First-principles data

compound & symmetry & theory & remark & E$_{form}$ [eV atom⁻¹] & lab value \\
\hline
Nb$_{3}$I$_{7}$Br & Cm, no. 8 & r2SCAN+rVV10 & - & -0.70 & - \\
AlP & P4$_{2}$/mnm, no. 136 & MS2 & doubtful: it includes the strain energy of another functional's geometry & -0.69 & AlP (F-43m): formation enthalpy = -166.5 kJ/mol (single crystal, 298 K) \\
Pt$_{5}$Ni$_{4}$Cu & P4/mmm, no. 123 & PBEsol & - & -0.09 & - \\
NiPaIrO$_{6}$ & P4$_{2}$nm, no. 102 & r2SCAN+U & - & -2.10 & - \\
ordered PbSe$_{0.75}$S$_{0.25}$ & Cm, no. 8 & PET-OMat-S (machine-learned potential) & - & -0.41 & - \\
SrCuNiF$_{6}$ & C2, no. 5 & r2SCAN+U & - & -2.77 & - \\
YAuZn4 & F-43m & r2SCAN & - & -0.27 & - \\
V$_{5}$Ge$_{3}$ & I4/mcm, no. 140 & RPBE & - & -0.35 & formation enthalpy = -331.8 kJ/mol (tetragonal, 298 K) \\
Ba$_{4}$LiAg$_{3}$P$_{4}$ & Imm2, no. 44 & HSE06 & - & -0.90 & - \\
Pb$_{4}$H$_{8}$N$_{2}$S$_{2}$ & C2/c, no. 15 & r2SCAN+rVV10+SOC & - & 0.08 & - \\
La$_{3}$Zn & P4/mmm, no. 123 & rMS-RPBEl & doubtful: it includes the strain energy of another functional's geometry & -0.16 & - \\
IrO$_{2}$ & P4$_{2}$/mnm, no. 136 & r2SCAN+D4 & - & -0.97 & formation enthalpy = -243 kJ/mol (298 K, Barin thermochemical tables) \\